DFT results

r2SCAN with HSE06 band edges gives a cadmium monovacancy in monoclinic Cd2Na3AsO6 (space group C2/m) a number of unpaired electrons per defect of charge +1 of 1, a number of unpaired electrons per defect of charge 0 of 0.00, a number of unpaired electrons per defect of charge -1 of 1 and a number of unpaired electrons per defect of charge -2 of 0.00.

HSE06 with spin–orbit coupling predicts that n-type conduction in monoclinic AuBiOS (space group C2/m) has a S at carrier concentration 1e+18 cm⁻³ and T = 900 K of 41 μV/K, a S at carrier concentration 1e+19 cm⁻³ and T = 900 K of 6 μV/K and a S at carrier concentration 1e+20 cm⁻³ and T = 900 K of -87 μV/K.

SevenNet-0 (machine-learned potential) predicts that tetragonal GaZnIr2 (space group P4/mmm) has a lowest zone-centre optic mode frequency (negative when imaginary) of 79.89 cm-1.

DFT-r2SCAN predicts that Pd2Pt9Ag (space group P4/mmm) has a formation enthalpy of -0.02 eV per atom.

DFT-PBEsol gives orthorhombic Al6GaInFe8 (space group Fmmm) (ferromagnetic order) a D(E) averaged from about 0.4 eV below to about 0.4 eV above EF of 1.132 states/eV per atom, a spin polarization around the Fermi energy of -60.04 % and a highest spin magnetic moment among all atomic sites of 0.808 Bohr magnetons.

DFT-r2SCAN gives tetragonal Al2Cu2PdCoHf2 (space group P-4m2) an electronic density of states at the Fermi level N(EF) of 0.33 per eV per atom.

r2SCAN+rVV10 predicts that 1T-Gd2CCl2 (space group P-3m1) has a TCW of 12 K.

DFT-r2SCAN gives monoclinic Ga2ZnSr8 (space group C2/m) (remark: metallic, and in good metals electrons carry most of the heat) a ratio of bulk modulus to shear modulus of 1.66, a longitudinal speed of sound of 3.02 km s⁻¹, a transverse sound velocity of 1.75 km s⁻¹, an average speed of sound of 1.94 km s⁻¹, a Debye temperature TD of 170 K and a theoretical minimum κL of 0.32 W/m·K.

DFT-r2SCAN gives orthorhombic GdPS (space group Pnma) (remark: without LO-TO splitting) a top zone-centre optical mode of 427 cm-1.

phonons alone in PBEsol, with the spins held in order, at 300 K gives tetragonal Pt5Co4 (space group I4/mmm) an electron mean free path due to electron-phonon scattering at 300 K of 23.9 nm and a phonon contribution to the electrical resistivity at 300 K of 6.77 μΩ·cm.

DFT-r2SCAN gives tetragonal CuTa2 (space group I4/mmm) an electronic density of states at the Fermi level N(EF) of 0.72 per eV per atom.

DFT-r2SCAN gives monoclinic CuPb3Ge5O14 (space group C2/c) a CBM effective mass of 20.00 mₑ.

DFT-r2SCAN gives La6In2Ga (space group P-62m) an electronic density of states at the Fermi level N(EF) of 0.79 per eV per atom.

r2SCAN with spin–orbit coupling gives n-type conduction in orthorhombic SnPtTe (space group Pca21) (remark: The undoped crystal's own electrons and holes change the coefficient by 10 μV/K or more up to 10¹⁹ per cm³ at 300 K, up to 10²⁰ at 600 K and up to 10²⁰ at 900 K, and the second set's often at heavier doping and lower temperature too. Those values, of which some even have their sign reversed, hang on the gap, and on giving electrons and holes the same relaxation time. r2SCAN usually makes a gap too narrow. HSE06 gives these bands a gap of 0.17 eV) a highest power factor normalised by the relaxation time at 300 K with a Seebeck coefficient of magnitude no less than 100 microvolts per K of 3.8 ×10¹⁰ W/(m K² s), a highest power factor normalised by the relaxation time at 600 K with a Seebeck coefficient of magnitude no less than 100 microvolts per K of 22 ×10¹⁰ W/(m K² s) and a highest power factor normalised by the relaxation time at 900 K with a Seebeck coefficient of magnitude no less than 100 microvolts per K of 51 ×10¹⁰ W/(m K² s).

r2SCAN with HSE06 band edges gives crystalline Ti3WN4/ZrO2, interfacial oxygen 4.5 nm⁻² (remark: a learned potential made the glass; doubtful) a hole barrier height of 3.261 eV.

r2SCAN with HSE06 band edges predicts that an oxygen monovacancy in orthorhombic Y2SrO4 (space group Cmcm) (4c lattice site at (0, 0.45, 0.25) in reduced coordinates) (remark: further charges may be stable) has a number of unpaired electrons per defect of charge +2 of 0.00, a number of unpaired electrons per defect of charge +1 of 1 and a number of unpaired electrons per defect of charge 0 of 0.00.

DFT-HSE06 gives orthorhombic RbSb (space group P212121) a volume per atom of 43.8 A^3/atom. In experiments on it, the volume is 42.17 Å³/atom (diffraction).

DFT-r2SCAN gives tetragonal Ta3Pb2RbO10 (space group P4/mmm) a computed lowest direct bandgap of 3.18 eV and a computed SOC-corrected band gap of 2.42 eV.

r2SCAN+rVV10 gives monoclinic C5H5CuIN3O2 (space group P21/c) a Cu–I nearest-neighbor distance of 2.62 Å.

r2SCAN+rVV10 predicts that amorphous Al42Y33Hf25 oxide (remark: a learned potential made the glass) has a ρ of 5.73 g/cc.

DFT-r2SCAN gives orthorhombic Mo2Ti (space group Fmmm) a ρλ figure of merit along the worst transport axis of 7.62 ×10⁻¹⁶ Ω m².

DFT-r2SCAN predicts that hexagonal Al4Y15N12 (space group P63/m) has a net spin moment of 0.00 μB/atom.

DFT-r2SCAN gives orthorhombic IrMg2Sc (space group Cmcm) an interband imaginary permittivity ε″ at 3 eV of 12 and an interband imaginary permittivity ε″ at 5 eV of 7.3.

DFT-r2SCAN predicts that monoclinic ZrYLa2P4 (space group P2/m) has a Vzz(Y) of 0.76 ×10²¹ V/m², an electric field gradient asymmetry η at the yttrium nucleus of 0.66, a Vzz(Zr) of -1.43 ×10²¹ V/m², an electric field gradient asymmetry η at the zirconium nucleus of 0.80, a magnitude of e²qQ/h at the Zr site of 6.10 MHz and a Zr NQR frequency ν_NQR (highest line) of 1.67 MHz.

DFT-r2SCAN gives Rh2PtSb (space group Immm) a plasma frequency of 4.77 eV, a root-mean-square Fermi velocity of 3.53 ×10⁵ m/s, a ρ·λ of 9.40 ×10⁻¹⁶ Ω m², a lowest plasma frequency ωp of 3.96 eV, a maximum plasma energy ħω_p of 5.63 eV and a product of bulk resistivity and mean free path (ρ0λ) along the optimal axis of 7.62 ×10⁻¹⁶ Ω m².

DFT-r2SCAN gives tetragonal Mn4N3 (space group P4/mmm) a net spin moment of 0.08 μB/atom.

DFT-r2SCAN predicts that the (001) surface plane of triclinic K2U3O20I4 (space group P-1) (OI (out of O3I) termination above 2 O (out of O3I) and I) has a mean of the two principal surface stresses (tension positive) of -0.1 N/m.

DFT-r2SCAN predicts that monoclinic CoNiO2 (space group P21/m) has a volume per atom of 9.6 A^3/atom.

r2SCAN+rVV10 with HSE06 band edges gives a MgCl2/phosphorene heterobilayer a CBO (top layer − the bottom layer) of 2.05 eV.

DFT-r2SCAN predicts that orthorhombic ScCu3O6 (space group Cmmm) has a Cu 3d orbital occupancy per atom of 8.9, a normalized first moment of the occupied Cu 3d projected density of states about the VBM of -3.69 eV, a Sc 3d orbital occupancy per atom of 1.1, a normalized first moment of the occupied Sc 3d projected density of states about the VBM of -3.26 eV, an O 2p orbital occupancy per atom of 5.0 and a normalized first moment of the occupied O 2p projected density of states about the VBM of -3.32 eV.

DFT-r2SCAN gives orthorhombic Rh5Ta2Hf (space group Pbam) a plasma frequency of 2.60 eV, a root-mean-square Fermi velocity of 2.24 ×10⁵ m/s, a ρ·λ of 18.5 ×10⁻¹⁶ Ω m², a lowest plasma frequency ωp of 2.18 eV, a maximum plasma energy ħω_p of 3.07 eV and a product of bulk resistivity and mean free path (ρ0λ) along the optimal axis of 13.2 ×10⁻¹⁶ Ω m².

HSE06 with spin–orbit coupling gives the InxAl1−xP (x = 0.75)/InxAl1−xAs (x = 0.8125) heterojunction grown on InP(001) a CBO (second layer − the first layer) of -0.531 eV, a VBO (first layer − the second layer) of -0.477 eV, a computed bandgap of the first layer of 1.759 eV and a computed bandgap of the second layer of 0.751 eV.